Calculated properties

wurtzite InAs [P63mc], (0001)-plane biaxial strain: -1.5%
functional: DFT-HSE06
theoretical VBM–CBM gap: 0.49 eV
expt.: InAs (wurtzite, P63mc): band gap = 0.44 eV (nanostructure, 300 K, polarized photocurrent spectroscopy)

rock-salt YN [Fm-3m]
functional: r2SCAN+rVV10
DFT (r2SCAN+rVV10) work of adhesion to the copper (001) surface: 1.84 J m⁻²

TiPd12Ag3 [P4/mmm]
functional: DFT-r2SCAN
titanium electric field gradient (Vzz): -0.64 ×10²¹ V/m²
titanium electric field gradient (EFG) asymmetry parameter: 0.00
magnitude of the Ti quadrupole coupling constant: 3.83 MHz
Ti NQR frequency ν_NQR (highest line): 0.820 MHz

LiGaTi2O6 [Cm]
functional: DFT-r2SCAN
static relative permittivity: 38.4

CrGe2F6 [P-1], nanosheet, 2-layer
functional: HISS
theoretical VBM–CBM gap: 4.55 eV

Ag2PdO2 [Immm], conduction electrons
functional: r2SCAN + spin-orbit coupling
remark: The undoped crystal's own electrons and holes change the coefficient by 10 μV/K or more up to 10¹⁸ per cm³ at 300 K, up to 10¹⁹ at 600 K and up to 10²⁰ at 900 K, and the second set's often at heavier doping and lower temperature too. Those values hang on the gap, and on giving electrons and holes the same relaxation time. r2SCAN usually makes a gap too narrow. HSE06 gives these bands a gap of 1.10 eV
Seebeck coefficient at 900 K and a carrier concentration of 1e+18 cm⁻³: -68 μV K⁻¹
Seebeck coefficient at 900 K and a carrier concentration of 1e+19 cm⁻³: -88 μV K⁻¹
Seebeck coefficient at 900 K and a carrier concentration of 1e+20 cm⁻³: -190 μV K⁻¹
Seebeck coefficient at 900 K and a carrier concentration of 1e+21 cm⁻³: -102 μV K⁻¹

CoNiCu4 [P4/mmm]
functional: DFT-r2SCAN
lowest optical phonon frequency at Γ (imaginary shown as negative): 92.34 cm^-1

ordered CuBSe0.5S1.5 [C2], calculated at 300 K
functional: DFT-r2SCAN
a-axis phonon thermal conductivity κph: 9.7 W/m-K
b-direction phonon thermal conductivity kph: 7.8 W/m-K
κ_lat (c axis): 9.6 W/m-K